We ran r2SCAN on wurtz-kesterite Ag$_{2}$ZnSiS$_{4}$ and found that its volume is 20.8 Å³ per atom.
When δ-WC is calculated with PBEsol, the volume is 10.3 Å³ per atom. Measurements on WC (P-6m2) find a volume of 10.38 Å³/atom (diffraction).